Experimental results

## Na2Re3S6 (C2/c, 88 atoms per cell, diffraction)
Measured results
unit cell volume: 1739 Å³, or 19.76 Å³ per atom

## CaMnO3 (Pnma, 20 atoms per cell, X-ray powder diffraction)
Measured results
unit cell volume: 207.2 Å³, or 10.36 Å³ per atom

## YbSi3 (I4/mmm, 32 atoms per cell, 293 K, Guinier powder X-ray diffraction)
Measured results
unit cell volume: 547.3 Å³, or 17.10 Å³ per atom

## ZnC6O10N6H12 (P-1, 35 atoms per cell, 220 K, diffraction)
Measured results
unit cell volume: 335 Å³, or 9.57 Å³ per atom